Simulation summary

crystal, symmetry, system, experiment, functional, remark, enthalpy of formation [eV atom⁻¹]
AlCrSe3, "Cmc21, orthorhombic", -, -, DFT-LDA, doubtful: it includes the strain energy of another functional's geometry, -0.62
Sn2MgPb2Te5, "R-3m, rhombohedral", -, -, DFT (PBEsol), -, -0.41
Cu3HgPd2, "P4/mmm, tetragonal", -, -, optB86b-vdW, -, -0.05
Mg2In2S5, P-3m1, -, -, r2SCAN+rVV10, -, -1.16
MnHf2S4, "C2/m, monoclinic", -, -, SevenNet-l3i5 (machine-learned potential), -, -1.33
Cs2PuO5, P4/mmm, -, -, r2SCAN+rVV10, -, -2.12
RbClF4, "I4/mcm, tetragonal", -, -, r2SCAN meta-GGA, -, -1.54
Ta4Ba5O15, "P-3m1, trigonal", -, -, r2SCAN0, -, -3.35
SnTl4Te3, "I4/mcm, tetragonal", -, -, r2SCAN+rVV10, -, -0.33
SrFe2(P2O7)2, P-1, -, -, r2SCAN+U, -, -2.49
Sc3Se3S, "C2/c, monoclinic", -, -, r2SCAN+rVV10, -, -2.04
lanthanum stannate, "Fd-3m, cubic", -, formation enthalpy = -3091 kJ/mol (drop solution calorimetry with the oxides' enthalpies), HSE06 hybrid DFT, -, -2.64
Mn4SiO7TeCl2, "P21/m, monoclinic", -, -, r2SCAN+U+rVV10, -, -2.04
Os9W, "P63/mmc, hexagonal", -, -, r2SCAN meta-GGA, -, -0.03
Rh4FeGe3, "P4/mmm, tetragonal", -, -, DFT (PBEsol), -, -0.29
Ba2B6O13H4, "P21, monoclinic", -, -, B3LYP, -, -2.44
YNbO4, I41/amd, -, -, optPBE-vdW, -, -3.36
Ag3AsS3Te, "R3m, rhombohedral", -, -, MACE-MPA-0 (machine-learned potential), -, 0.05
orthorhombic SZO, "Pnma, orthorhombic", -, formation enthalpy = -1767.3 kJ/mol (298 K), RPBE, -, -3.11
Ba2CoP2O8, "P21/c, monoclinic", -, -, r2SCAN+U, -, -2.84
CuGePS, R3m, -, -, rMS-RPBEl, doubtful: it includes the strain energy of another functional's geometry, -0.15
Sb2OF8, "P2/c, monoclinic", -, -, r2SCAN+rVV10, -, -2.26
Cd4As2I3, "Pa-3, cubic", -, -, LAK, -, -0.52
LaY2Cd, P4/mmm, -, -, PET-MAD-S 1.6 (machine-learned potential), -, -0.18
MoHf2O7, "P21/c, monoclinic", -, -, r2SCAN+rVV10, -, -3.13
Ti2PdIrSiGe, P21, 2 + 2 superlattice, -, SevenNet-l3i5 (machine-learned potential), -, -0.84
InHF2, "P63/mmc, hexagonal", -, -, SevenNet-0 (machine-learned potential), -, -1.62
CsCu3O2, P-3m1, -, -, r2SCAN+rVV10, -, -0.81
Ba4BiSbAt2, P2/m, -, -, r2SCAN+rVV10, -, -1.53
Mg4YBa3, "P4/mmm, tetragonal", -, -, r2SCAN meta-GGA, -, -0.04
AgPdLaMg, "R3m, rhombohedral", -, -, r2SCAN meta-GGA, -, -0.53
Zn3Cd3S5Te, "P3m1, trigonal", -, -, r2SCAN+D4, doubtful: it includes the strain energy of another functional's geometry, -0.79